DFT results

Within r2SCAN, B2BaO7Sb2 (R32) (at T = 300 K) is found to have a median v_g of heat-carrying phonons of 2.2 km/s.
Within r2SCAN, a neutral vacancy on the Ba sublattice (V_Ba) in barium magnesium fluoride (BaMgF4) (Cmc21) (μ_Ba at the Ba-rich limit) is found to have an E_form of 15.04 eV.
A neutral Pt vacancy in BaPtZn3 (I4mm) (25-atom cell, from the pure elements) was studied in r2SCAN+SOC, where its E_form equals 1.84 eV.
Within r2SCAN+rVV10, potassium calcium chloride (K6CaCl8) (Fm-3m) is found to have an E_hull of 9 meV atom⁻¹, a cohesive energy E_c of 3.61 eV/atom and a density of 1.94 g/cc.
Within HSE06, V3Ga (P63/mmc) (on the lattice of V3Sn) is found to have a density of states N(E) averaged over approximately E_F ± 0.2 eV of 0.532 states/eV per atom, a degree of spin polarisation around E_F of 12.54 % and a largest atomic spin magnetic moment of 0.894 Bohr magnetons.
Within r2SCAN+rVV10 shifted to the HSE06 gap, C6H4O2NI (P21) is found to have a refractive index n (λ → ∞) of 1.90, a high-frequency dielectric constant of 3.62, a refractive index at 589 nm of 1.98, a static electronic birefringence of 0.322, a Δn(589 nm) of 0.352 and a reciprocal dispersive power of 14.
Within r2SCAN+rVV10, barium iron sulfide (Ba2FeS3) (Pnma) is found to have a stiffness matrix element C11 of 94.5 GPa, a stiffness matrix element C12 of 23.4 GPa, a stiffness matrix element C13 of 34.1 GPa, a stiffness matrix element C22 of 83.5 GPa, a stiffness matrix element C23 of 38.4 GPa and a stiffness matrix element C33 of 86.0 GPa.
HfZrFeRu (F-43m) was studied in r2SCAN + SOC, where its magnetocrystalline anisotropy constant equals 0.46 MJ/m³ and its magneto-crystalline anisotropy energy E_MCA equals 0.19 meV per magnetic atom.
The vacancy-H pair (V_Al–H_i) in sapphire (Al2O3) was studied in r2SCAN (remark: the host may rearrange around v_Al–H_i(+2); the host may rearrange around v_Al(+1); v_Al can rearrange into a lower defect), where its pairing energy (positive = bound) for (V_Al-H_i)•• formed from V_Al• + H_i• equals 1.35 eV.
Within r2SCAN, the (0001) surface of AgC2O6Sc (P63/m) is found to have a specific surface energy of 0.33 J/m^2.
Within r2SCAN with HSE06 band edges, Ru3Tl/alumina (remark: a learned potential made the glass; doubtful) is found to have a Schottky barrier to the valence band of 4.224 eV.
magnesium hydride (101) [P42/mnm] with a zinc metasilicate (100) [C2/c] overlayer was studied in r2SCAN+rVV10, where its work of separation (WoS) equals 1.68 J/m^2, its d_min (film–substrate) equals 1.65 Å and its interface dipole potential equals -0.428 eV.
Within r2SCAN+rVV10, Ag2PSe4Te (P1) is found to have a volume-specific absorption cross-section σ_abs/V of a small sphere in H₂O (400–700 nm) of 13 μm²/μm³ and a volume-specific absorption cross-section σ_abs/V of a small sphere in H₂O (700–1350 nm) of 4.3 μm²/μm³.
Within PBEsol, CuPS3 (P42/mnm) (at 8 GPa) (remark: doubtful) is found to have an average high-frequency dielectric constant of 10.05 and a mean long-wavelength refractive index of 3.170.
Pd5TlTe (P4/mmm) was studied in r2SCAN, where its occupation n_4d per Pd atom equals 9.3, its normalized first moment of the occupied Pd 4d projected density of states about E_F equals -3.01 eV, its occupation n_6s per Tl atom equals 1.3, its normalized first moment of the occupied Tl 6s projected density of states about E_F equals -7.37 eV, its occupation n_6p per Tl atom equals 1.9 and its normalized first moment of the occupied Tl 6p projected density of states about E_F equals -3.80 eV.
Within rVV10, a two-dimensional (2D) nanosheet of hafnium tantalum selenide (Hf3TaSe8) (P2/m) (number of layers: 1) is found to have a cleavage energy E_cl of 0.41 J/m^2.
Within HSE06, CuH4O4Rb (Amm2) is found to have a theoretical smallest valence-to-conduction band separation at the same k-point of 3.38 eV.
Within r2SCAN, BaCuO7Te2 (Ama2) is found to have a stiffness matrix element C44 of 28.0 GPa, a stiffness matrix element C55 of 65.3 GPa and a stiffness matrix element C66 of 33.6 GPa.
Within r2SCAN+rVV10, rubidium platinum arsenide (Rb2PtAs2) (Cmcm) (remark: without LO-TO splitting) is found to have a maximum zone-center phonon frequency (no LO-TO splitting) of 292 cm-1.
Si-site Nb (Nb_Si) in Mg2O4Si (Cmc21) (1 of 6 replaced) was studied in r2SCAN0, where its theoretical largest gap near E_F equals 4.018 eV, its theoretical energy of the lowest unoccupied state relative to the highest occupied state equals 4.018 eV, its cell spin magnetic moment equals 1 Bohr magnetons and its largest atomic spin magnetic moment equals 0.480 Bohr magnetons. In the lab, undoped Mg2O4Si (forsterite, Pnma) shows an optical gap of 7.5 eV (single crystal, onset of absorption, possibly excitonic, band gap may be higher, optical transmission).
intermetallic SrCu6Sn2 (P4/mmm) was studied in r2SCAN, where its ρ × λ (worst axis) equals 17.8 ×10⁻¹⁶ Ω m².
Within r2SCAN + SOC, nickel ruthenium sulfide (Ni8RuS8) (Fm-3m) is found to have a μ_orb of Ni (spins ∥ a) of 0.004 Bohr magnetons and a μ_orb of Ru (spins ∥ a) of 0.005 Bohr magnetons.
Within PBE, tetragonal BaTiO3 (P4mm) is found to have a volume of 13.3 Å^3/atom. Measurements on it find a volume of 12.86 Å³/atom (diffraction).
Within r2SCAN, Cd3SeTe5Zn3 (P3m1) (+1% uniaxial strain parallel to [0001]) is found to have a theoretical energy band gap of 0.72 eV.